DFT results

Measurements on MnB (Cmcm) find a saturation moment per atom of 0.77 μB (10 K, vibrating-sample magnetometry). r2SCAN + SOC predicts that orthorhombic manganese monoboride (Cmcm) has a spin magnetisation of 1.46 T.
r2SCAN + SOC gives triclinic K2Cu(SeO4)2 (P-1) a spin magnetisation of 0.05 T.